DFT results

LaAuAs (P6₃/mmc), on the lattice of LaPdAs
functional: r²SCAN
mean NN distance: 2.775 Å
average distance from the Au site to its 3 nearest neighbors: 2.544 Å

Rb₂AgPbF₆ (Fm-3m)
functional: r²SCAN
formation energy per atom: -2.36 eV atom⁻¹

Sc₂NiInO₆ (R3)
functional: HSE12s
largest single-site spin moment (m_max): 1.448 μ_B

Ca₂Pt₃CuSi₄ (P-4m2)
functional: r²SCAN
modulus of rigidity (G): 46.0 GPa
Young's modulus E: 123 GPa
Poisson ratio: 0.34
density: 8.16 g/cc
bulk modulus of elasticity: 130 GPa
universal anisotropy index (5G_V/GR + KV/KR − 6): 0.50

Ga4BAs5 (I-4m2)
functional: GFN1-xTB (tight binding)
lowest zone-centre optic mode frequency (negative when imaginary): 43.54 cm^-1

NaMnIn₂Cl₅ (Cmc2₁)
functional: r2SCAN+U+rVV10
electron effective mass along a: 0.37 m_e
electron effective mass along c: 0.61 m_e

Ta2Co2AlSb (I-42d), at 300 K
functional: r²SCAN
intragrain lattice thermal conductivity along a for a grain size of 100 nm: 9.2 W/(m K)
intragrain lattice thermal conductivity along b for a grain size of 100 nm: 9.2 W/(m K)
c-axis lattice thermal conductivity of a single 100 nm grain: 7.0 W/(m K)

BaCa₅Te₆ (C2/m), Li_Ca defect, site 2d at 0 0.5 0.5
functional: r2SCAN+rVV10 with HSE06 band edges
remark: further charges may be stable
N_unpaired (q = 0): 1
N_unpaired (q = -1): 0.00

SrGe2 (P-3m1)
functional: rev-vdW-DF2
formation energy per atom: -0.56 eV atom⁻¹

Tl₃RuO₇ (Pbam)
functional: r²SCAN
nearest-neighbour Ru–O distance: 1.83 Å
nearest-neighbour Tl–O distance: 2.22 Å

Mg3ZrAg4 (P4/mmm)
functional: r²SCAN
nearest-neighbour Mg–Ag distance: 2.84 Å
nearest-neighbour Zr–Ag distance: 3.01 Å

InGaAs₂(001)–TaPd₃ interface
functional: r²SCAN
interfacial energy: 0.47 J/m^2

BaYCuTe₃ (Cmcm), Fe_Cu defect
functional: r2SCAN+rVV10 with HSE06 band edges
N_unpaired (q = +1): 4
N_unpaired (q = 0): 3

CsSrAsS4 (P21/m)
functional: r2SCAN+rVV10
mean Bader charge on cesium atoms: 0.84 e
mean Bader charge on strontium atoms: 1.57 e
mean Bader charge on arsenic atoms: 1.19 e
mean Bader charge on sulfur atoms: -0.90 e

TaCo2In (Fm-3m), on the lattice of TaRu2In
functional: MACE-MPA-0 (machine-learned potential)
lowest zone-centre optic mode frequency (negative when imaginary): 117.0 cm^-1

β-Ga₂O₃(100)–CoSn₂ interface
functional: r²SCAN
interfacial energy: 0.95 J/m^2

L11 CuNi (R-3m)
functional: r²SCAN
highest Γ-point phonon frequency of the simulation cell: 294.7 cm^-1

K₃Ag₂PdF₉ (P-3m1)
functional: r²SCAN
nearest-neighbour Pd–F distance: 2.00 Å
nearest-neighbour Ag–F distance: 2.23 Å
nearest-neighbour K–F distance: 2.77 Å

Ca3MoN4 (Pnma)
functional: r²SCAN
convex hull distance ΔE_hull: 68 meV per atom
cohesive energy Ec: 5.02 eV atom⁻¹
density: 3.93 g/cc

CuGa₅Se₈ (P-42m)
functional: r²SCAN
elastic modulus c11: 70.0 GPa
elastic modulus c12: 40.2 GPa
elastic modulus c13: 31.0 GPa
elastic modulus c33: 67.1 GPa
elastic modulus c44: 33.8 GPa
elastic modulus c66: 45.2 GPa

Bi₆TaO₁₂ (R-3)
functional: r²SCAN
(ρλ)_max (worst transport axis): 78.8 ×10⁻¹⁶ Ω m²

YTaRu₂ (P4/mmm)
functional: r²SCAN
elastic modulus c11: 335 GPa
elastic modulus c12: 97.3 GPa
elastic modulus c13: 117 GPa
elastic modulus c33: 253 GPa
elastic modulus c44: 66.3 GPa
elastic modulus c66: 65.3 GPa

LiSrAs (P63/mmc), (11-20) surface
functional: r2SCAN+rVV10
surface ionization potential (IP): 3.22 eV

beryllium telluride (F-43m)
functional: r²SCAN
remark: without LO-TO splitting
highest Γ-point phonon frequency: 455 cm^-1
expt.: BeTe (F-43m): highest zone-centre phonon = 461 cm⁻¹ (film, Raman scattering)

chalcopyrite copper aluminium disulphide, B_Al defect, 12.5% B
functional: HSE06
calculated widest gap in the density of states around EF: 3.220 eV
calculated E_gap (HOMO-LUMO): 3.220 eV
expt.: undoped CuAlS2 (chalcopyrite, I-42d): band gap = 3.6 eV

α-Al(111) on a hexagonal CdSe(11-20) substrate
functional: r2SCAN+rVV10
remark: this method failed a lab check: work of separation
work of separation (WoS): 0.55 J/m^2

CuNiF₈ (P2/c)
functional: r²SCAN
bulk modulus B: 32 GPa

Li₂YScTe₄ (P2/m)
functional: HSE06
calculated smallest valence-to-conduction band gap at the same k-point: 1.286 eV

a-ZnO-In₂O₃ (molar ratio 77.3:22.7)
functional: r2SCAN+rVV10
remark: a learned potential made the glass
mean Born effective charge (BEC) on indium atoms: 3.15 e
mean Born effective charge (BEC) on oxygen atoms: -2.10 e
mean Born effective charge (BEC) on zinc atoms: 2.10 e

NaBaHfNbO₆ (F-43m)
functional: PBEsol
remark: doubtful
hole effective mass mh* harmonically averaged over directions: 1.461 m_e

VNiRuPt (Pmmm)
functional: r²SCAN
remark: metallic, and in good metals electrons carry most of the heat
Pugh ratio (K/G): 1.69
longitudinal wave velocity: 5.61 km/s
transverse acoustic velocity: 3.23 km/s
Debye sound velocity vD: 3.58 km/s
Debye temperature θD: 452 K
minimum lattice thermal conductivity: 1.2 W/(m K)

Li₆Pb₂O₇ (P-1)
functional: r²SCAN
remark: without LO-TO splitting
highest Γ-point phonon frequency: 606 cm^-1